Computed values

When TaMoAsSb in Imm2 is calculated with DFT (PBEsol), the formation energy per atom is -0.09 eV/atom.
When Sc8P3NS4 in R-3m is calculated with DFT (r2SCAN), the reflectance trough wavelength is 670 nm and the reflectance at the dip is 16 %.
We ran hybrid DFT (HSE06) on a La–F defect pair (La_Zr–F_i) in monoclinic zirconium(IV) oxide in P21/c (remark: the host may rearrange around La_Zr–F_i(0)) and found that its (0/2−) charge transition level above the VBM is 1.98 eV and its (0/2−) charge transition level below the CBM is 3.22 eV.
When In2SiF6 in P-3m1 is calculated with hybrid DFT (HSE06), the theoretical minimum direct band gap is 4.94 eV and the theoretical electronic band gap Eg with SOC included is 4.79 eV.
We ran r2SCAN+rVV10 on (N2H6)Br2·2H2O in P21/c and found that its modulus of the oxygen nuclear quadrupole coupling e²Qq/h is 7.44 MHz, its maximum oxygen nuclear quadrupole resonance (NQR) frequency is 2.01 MHz, its EFG Vzz (Br) is -2.67 ×10²¹ V/m², its Br quadrupolar asymmetry parameter ηQ is 0.44, its modulus of the bromine nuclear quadrupole coupling e²Qq/h is 19.9 MHz and its maximum bromine nuclear quadrupole resonance (NQR) frequency is 10.3 MHz.
When the Fe3Ni(112) surface in P4/mmm is calculated with DFT (r2SCAN), the γ_surf is 2.56 J/m².
When Gd2Be2GeO7 in P-421m is calculated with PBEsol ΔSCF, scaled to measurement, the estimated energy of the first Ce³⁺ 4f–5d absorption band is 3.32 eV.
When O vacancy in KIO4 in I41/a (in equilibrium with the phases into which the crystal would decompose) is calculated with r2SCAN with HSE06 band edges (remark: further charges may be stable), the formation energy with the Fermi level at midgap is 0.01 eV.
When cubic TiN(100) on marcasite-type CuSe2(101) is calculated with r2SCAN+rVV10, the ideal work of separation is 1.22 J/m², the shortest distance across the interface is 2.67 Å and the junction contact potential is -2.30 eV.
When La2Pt3Ga2 in Cmcm is calculated with DFT (r2SCAN), the Ga 4s orbital occupancy per atom is 1.1, the band center ε_4s − EF of occupied Ga states is -6.67 eV, the Ga 4p orbital occupancy per atom is 2.1 and the band center ε_4p − EF of occupied Ga states is -3.27 eV.
We ran DFT (r2SCAN) on LaAl3O6 in C2/c and found that its crystal density is 4.02 g/cm3, its E_compound − E_competing phases is 103 meV/atom and its atomization energy per atom is 6.53 eV/atom.
We ran DFT (r2SCAN) on LaYPd4Ga2 in P-6m2 (remark: metallic, and in good metals electrons carry most of the heat) and found that its Pugh's ductility index (B/G) is 3.03, its P-wave velocity VP is 4.20 km/s, its vt is 2.01 km/s, its mean sound speed is 2.26 km/s, its Debye temperature θD is 250 K and its κ_min is 0.63 W/mK.
We ran r2SCAN+U shifted to the HSE06 gap on TlCoF4 in C2/c and found that its refractive index at 11° from [001] at a wavelength of 589 nm is 1.91, its RI at 589 nm (along b) is 1.93 and its principal refractive index at 589 nm (10° from a) is 2.06.
We ran r2SCAN+rVV10 on Cu2MoTe4 in I-42m and found that its elastic stiffness coefficient c13 is 11.21 GPa, its elastic stiffness coefficient c33 is 30.33 GPa, its elastic stiffness coefficient c44 is 12.57 GPa and its Poisson's ratio (Hill) is 0.220.
When NiRhF6 in R-3 ((0001) biaxial strain, ε∥ = +2.4%, ε⊥ = 0) is calculated with sX-LDA, the theoretical band gap Eg is 2.76 eV.
We ran DFT (r2SCAN) on RbGd2CuSeS3 in Cmcm and found that its largest sphere-integrated spin magnetic moment is 6.96 μ_B and its energy of the lowest competing magnetic order relative to the lowest altermagnetic order is -3.4 meV per magnetic atom.